Formula & Space group & System & Functional & Remark & Result & experiment \\
\hline
AsBaO$_6$SbSr & Cm & - & GGA-PBEsol & - & Debye temperature Θ$_D$ from the average sound velocity 400.7 K & - \\
NaO$_3$PbRb & C2/c & - & r²SCAN & - & ρ 5.83 g/cm3; energy relative to competing phases 31 meV atom⁻¹; E$_{coh}$ per atom 3.57 eV atom⁻¹ & - \\
chromium(II) fluoride & P4$_2$/mnm & - & r²SCAN & - & highest magnetic moment on any atom 3.14 Bohr magnetons; saturation magnetization 1.12 T; ferromagnetic stabilization energy relative to the lowest competing magnetic order 2 meV per magnetic atom & CrF2 (distorted rutile, P21/c): ordered moment 3.96 μB (for Cr) \\
Bi$_4$O$_9$Zn & P2/c & - & r²SCAN & - & enthalpy of formation -1.1 eV atom⁻¹ & - \\
Sc4SbS3 & P63/mmc & - & r²SCAN+rVV10 & - & shear modulus G 59 GPa; Young's modulus of elasticity 147 GPa & - \\
NiCO4 & P21 & - & r²SCAN+U & - & Pugh's ductility index (B/G) 2.25; P-wave velocity V$_P$ 5.85 km/s; transverse sound velocity 3.09 km/s; average acoustic velocity 3.46 km/s; θ$_D$ 470 K; κ$_L$,min 1.4 W m-1 K-1 & - \\
GaN(0001) covered by TaGe$_2$ & - & - & r²SCAN & - & interfacial energy σ 1.96 J/m^2 & - \\
2H-WS2 & P63/mmc & +3% uniaxial strain along [11-20], other dimensions held & HSE06+D3(BJ) & - & calculated E$_g$ (direct) 2.043 eV & WS2 (P63/mmc): smallest direct gap 1.97 eV (roughly, as the A exciton's energy, at an unstated temperature, by spectroscopic ellipsometry, on exfoliated multilayer flakes) \\
Cs2Pu3O8(TeO3)2 & P-1 & - & r²SCAN & - & energy above the ground-state hull 28 meV atom⁻¹; E$_{coh}$ per atom 4.88 eV atom⁻¹; ρ 6.05 g/cm3; formation energy per atom including spin-orbit coupling -2.284 eV atom⁻¹ & - \\
CeGa & R$\bar{3}$m & - & r²SCAN+SOC & - & density of electronic states g(E) within roughly 0.2 eV on either side of the Fermi level 1.082 states/eV per atom & - \\
thallium tetrafluoroborate & Pnma & (001) surface, F termination above F and Tl, from the bulk band edges & r²SCAN & - & surface ionization potential (IP) 8.2 eV & - \\
HfSiTi & P4/nmm & - & r²SCAN & - & shear modulus G 80.3 GPa; Young's modulus of elasticity 203 GPa; Poisson ratio 0.26; ρ 8.19 g/cm3; bulk modulus −V(∂P/∂V) 143 GPa; elastic anisotropy index Aᵁ 2.0 & - \\
La$_3$O$_6$V & Cmc2$_1$ & - & r²SCAN+U and HSE06 & signs depend on the cell's orientation & piezoelectric coefficient d$_{15}$ 4.7 pC/N; piezoelectric coefficient d$_{24}$ -1.8 pC/N; piezoelectric coefficient d$_{31}$ -1.2 pC/N; piezoelectric coefficient d$_{32}$ -2.4 pC/N; piezoelectric coefficient d$_{33}$ 1.6 pC/N & - \\
Pd$_2$RhTi$_2$ & Cmcm & - & r²SCAN & - & Ti 3d orbital occupancy per atom 2.7; DOS-weighted average of E − E$_F$ over occupied Ti 3d states -2.62 eV; Rh 4d orbital occupancy per atom 8.3; DOS-weighted average of E − E$_F$ over occupied Rh 4d states -3.24 eV; Pd 4d orbital occupancy per atom 9.2; DOS-weighted average of E − E$_F$ over occupied Pd 4d states -3.73 eV & - \\
IrPdSn$_2$ & Pmc2$_1$ & - & r²SCAN & - & Sn 5p orbital occupancy per atom 2.5; DOS-weighted average of E − E$_F$ over occupied Sn 5p states -3.56 eV & - \\
silver aluminum selenide & P3m1 & - & HSE & - & cell volume per atom 21 Å³/atom & AgAlSe2 (I-42d): volume 23.83 Å³/atom (diffraction) \\